| crystal | symmetry | method | result | observed |
|---|---|---|---|---|
| La2InCuSi2 | No. 187 | DFT-PBEsol | heat of formation -0.6 eV atom⁻¹ | - |
| RbLi2Ga2(BO3)3 | P2/c | DFT (r2SCAN) | mean Rb on-site force constant 32 N/m; mean Li on-site force constant 93 N/m; mean Ga on-site force constant 389 N/m; mean B on-site force constant 627 N/m; mean O on-site force constant 352 N/m | - |
| B2 RuAl | Pm-3m | DFT (LDA) | isotropic modulus of rigidity 119 GPa; aggregate Young's modulus 304 GPa; Poisson coefficient ν in the isotropic approximation 0.283; elastic stiffness coefficient c11 359 GPa; elastic stiffness coefficient c12 171 GPa; elastic stiffness coefficient c13 171 GPa | shear modulus = 106 GPa (polycrystal, experimental column of Table 8), Young's modulus = 271 GPa (polycrystal, experimental column of Table 8), Poisson's ratio = 0.28 (polycrystal, experimental column of Table 8) |
| LaZrAsO | No. 129 | DFT (r2SCAN) | free-carrier plasma frequency 3.28 eV; Fermi-surface rms average of vF 4.06 ×10⁵ m/s; figure of merit ρ0λ 19.8 ×10⁻¹⁶ Ω m²; minimum unscreened plasma frequency 0.49 eV; maximum plasma frequency 4.01 eV; ρλ product along the best axis 13.3 ×10⁻¹⁶ Ω m² | - |